Experimental results

compound & method & conventional cell volume [Å³] \\
\hline
LuFeO3 (Pnma, Z = 4, diffraction) & experiment & 218.8 \\